{"compound": "CaTiIr", "space_group": "P4/nmm, No. 129", "method": "DFT (r2SCAN)", "volume [Å³/atom]": 22.1}
{"compound": "Rb2BeTiSe4", "space_group": "Fddd, No. 70", "method": "r²SCAN+SOC", "r2SCAN gap with the coupling [eV]": 1.91}
{"compound": "NiCu5Pd3", "space_group": "Imm2, No. 44", "method": "WC", "density of states within about 0.2 eV of the Fermi level [states/eV per atom]": 0.664}
{"compound": "BaFe(PO4)F2", "space_group": "P21/c, No. 14", "method": "r²SCAN+U", "elastic constant (C11) [GPa]": 186, "elastic constant (C12) [GPa]": 61.5, "elastic constant (C13) [GPa]": 59.2, "elastic constant (C22) [GPa]": 114, "elastic constant (C23) [GPa]": 50.5, "elastic constant (C33) [GPa]": 164}
{"compound": "NdPdGe2", "space_group": "Cmcm", "method": "DFT (r2SCAN)", "bulk modulus [GPa]": 101}
{"compound": "pyrite-type GeN2", "method": "DFT (r2SCAN)", "lowest optical phonon at the zone centre (negative if imaginary) [cm⁻¹]": 226.9}
{"compound": "Rb3LiPa3S8", "space_group": "R-3m, No. 166", "method": "r²SCAN+rVV10 shifted to the HSE06 gap", "refractive index at 589 nm (across c)": 1.94, "refractive index at 589 nm (along c)": 2.03}
{"compound": "CsIr(PO4)2", "space_group": "C2/m, No. 12", "method": "DFT (r2SCAN)", "mean field temperature [K]": 260, "Curie Weiss temperature [K]": -334}
{"compound": "NaDy3Mn4B16", "space_group": "Pm, No. 6", "system": "double counting: fixed, bands: r2scan, kelvin: 600", "method": "r²SCAN+DMFT at 600 K with a fixed double counting", "resistivity's change with a tenth of the assumed scattering rate [%]": 20, "paramagnet's electronic thermal conductivity at 600 K by DMFT [W/(m K)]": 4.2}
{"compound": "Na2PbMnBr6", "space_group": "R3, No. 146", "method": "r²SCAN+U+rVV10", "energy above hull [meV/atom]": 39, "density [g/cm³]": 4.41, "formation energy with spin-orbit coupling [eV/atom]": -1.344}
{"compound": "MgNiSi2O6", "space_group": "P21/c", "system": "(010) surface", "method": "r²SCAN+U", "surface energy [J/m2]": 1.18}
{"compound": "Cs2BaZn3F12", "space_group": "R-3m, No. 166", "method": "DFT (r2SCAN)", "states at the Fermi level per eV per atom of its element (Ba 5d)": 0.008, "states at the Fermi level per eV per atom of its element (Zn 3d)": 0.41, "states at the Fermi level per eV per atom of its element (F 2p)": 0.24}
{"compound": "ordered Ge0.25Si0.75O2", "space_group": "P3221, No. 154", "system": "electrons", "method": "r²SCAN+SOC", "Seebeck coefficient at 900 K (doping 1e+18 per cm³) [μV/K]": -558, "Seebeck coefficient at 900 K (doping 1e+19 per cm³) [μV/K]": -361, "Seebeck coefficient at 900 K (doping 1e+20 per cm³) [μV/K]": -175}
{"compound": "Sr2MgMoO6", "space_group": "C2/m", "method": "hybrid DFT (HSE06)", "calculated band gap [eV]": 3.54, "observed": "Sr2MgMoO6 (I4/m): band gap 2.7 eV (powder, diffuse reflectance)"}
{"compound": "TiRuAl2", "space_group": "F-43m, No. 216", "method": "DFT (r2SCAN)", "elastic constant (C11) [GPa]": 203, "elastic constant (C12) [GPa]": 160, "elastic constant (C44) [GPa]": 125}
{"compound": "CaAgSb", "space_group": "Pnma, No. 62", "method": "HSE06+SOC", "undoped Seebeck coefficient (300 K) [μV/K]": 251, "undoped Seebeck coefficient (600 K) [μV/K]": 97, "undoped Seebeck coefficient (900 K) [μV/K]": 41}
{"compound": "YPd4CuIn2", "space_group": "R-3m", "method": "DFT (r2SCAN)", "electrons per atom (filled shells, In 5s)": 1.1, "band centre from the Fermi level (filled shells, In 5s) [eV]": -6.25, "electrons per atom (filled shells, In 5p)": 2.2, "band centre from the Fermi level (filled shells, In 5p) [eV]": -3.13}
{"compound": "Li3FeN2", "space_group": "Ibam", "system": "at 600 K", "method": "DFT (r2SCAN)", "frequency below which heat is carried in 100 nm grains (50%) [cm-1]": 157, "frequency below which heat is carried in 100 nm grains (90%) [cm-1]": 371}
{"compound": "Ag4Al", "space_group": "I4/m, No. 87", "method": "DFT (r2SCAN)", "unscreened plasma energy of free electrons [eV]": 8.46, "least unscreened plasma energy over polarisations [eV]": 8.39, "plasmonic quality −ε1/ε2 at 633 nm": 4.1, "sunlight absorbed by an opaque piece [%]": 16, "daylight through a 10 nm film [%]": 49, "width of hyperbolic range [eV]": 0.00}
{"compound": "ordered Sn0.25Si0.75O2", "space_group": "Pmmm, No. 47", "method": "HSE06+BSE", "refractive index at 589 nm with excitons": 1.895}
{"compound": "SrLa2Pd4As4", "space_group": "Pmmm, No. 47", "method": "DFT (r2SCAN)", "interband ε2 (0.5 eV)": 14, "interband ε2 (0.75 eV)": 28, "interband ε2 (1 eV)": 23, "interband ε2 (1.25 eV)": 19, "interband ε2 (1.5 eV)": 18, "interband ε2 (2 eV)": 14}
{"compound": "WMoS2Te2", "space_group": "P2/m", "method": "SCAN+rVV10", "hole mass (harmonic mean over directions) [m_e]": 0.942}
{"compound": "α-Al2O3", "space_group": "R-3c, No. 167", "system": "V_Al-Ca_Al pair", "method": "DFT (r2SCAN)", "remark": "Ca_Al–v_Al(-1) can rearrange into a lower defect; Ca_Al–v_Al can rearrange into a lower defect; v_Al can rearrange into a lower defect", "binding energy (positive if they attract) (Ca_Al(-1) + v_Al(0) → Ca_Al–v_Al(-1)) [eV]": 0.62}
{"compound": "Na2CePuBr8", "space_group": "P2/m, No. 10", "method": "hybrid DFT (HSE06)", "calculated least direct gap [eV]": 3.47}
{"compound": "Y2IrPtGa4", "space_group": "Amm2, No. 38", "method": "DFT (r2SCAN)", "bulk modulus [GPa]": 112}
{"compound": "Y3Pd4Al7", "space_group": "C2/m, No. 12", "method": "DFT (r2SCAN)", "shear modulus [GPa]": 45.3, "Young's modulus [GPa]": 119, "Poisson ratio": 0.32, "density [g/cm³]": 5.71, "hydrostatic bulk modulus [GPa]": 108, "universal anisotropy index": 0.43}
{"compound": "CaPa2MoO8", "space_group": "Cmmm, No. 65", "method": "r²SCAN shifted to the HSE06 gap", "refractive index at long wavelengths": 2.16, "electronic permittivity": 4.68, "refractive index at 589 nm": 2.27, "birefringence at long wavelengths": 0.235, "birefringence at 589 nm": 0.299, "onset of direct absorption at 1 per μm [eV]": 2.86}
{"compound": "AgCuHgSnS4", "space_group": "I-4, No. 82", "method": "r²SCAN+SOC", "remark": "The undoped crystal's own electrons and holes change the coefficient by 10 μV/K or more up to 10¹⁹ per cm³ at 300 K, up to 10²⁰ at 600 K and up to 10²⁰ at 900 K, and the second set's often at heavier doping and lower temperature too. Those values, of which some even have their sign reversed, hang on the gap, and on giving electrons and holes the same relaxation time. r2SCAN usually makes a gap too narrow. HSE06 gives these bands a gap of 0.72 eV", "undoped conductivity over relaxation time (300 K) [×10¹⁸ per Ω m s]": 0.46, "undoped conductivity over relaxation time (600 K) [×10¹⁸ per Ω m s]": 1.5, "undoped conductivity over relaxation time (900 K) [×10¹⁸ per Ω m s]": 3.2}
{"compound": "La2Y", "space_group": "I4/mmm, No. 139", "system": "spin-orbit: if heavy", "method": "r²SCAN with the coupling to phonons", "remark": "relaxed again to a volume 9% larger than its try's", "Sommerfeld coefficient γ in r2SCAN, with any correction for spin-orbit coupling [mJ/(mol K²)]": 52.67}
{"compound": "BaSr2GaO4F", "space_group": "I4/mcm, No. 140", "method": "GW (G₀W₀@r²SCAN)", "calculated least direct gap [eV]": 6.72, "quasiparticle weight at valence top": 0.77, "quasiparticle weight at conduction bottom": 0.84, "calculated band gap with spin-orbit coupling [eV]": 6.57, "calculated least direct gap with spin-orbit coupling [eV]": 6.70}
{"compound": "ZrAl8C7", "space_group": "R-3m", "system": "at 600 K", "method": "DFT (r2SCAN)", "cubic forces at classical thermal displacements percent of harmonic": 18, "four phonon percent of heat carrying phonons scattering": 8, "tunnelling percent of conductivity": 7}
{"compound": "hexagonal perovskite BaNiO3", "system": "Lu_Ba center, 1 out of 6", "method": "hybrid DFT (HSE06)", "calculated widest gap near the Fermi level [eV]": 2.760, "calculated gap between filled and empty levels [eV]": 2.760, "net spin moment of the cell [μB]": 1, "largest spin moment on one atom [μB]": 0.873}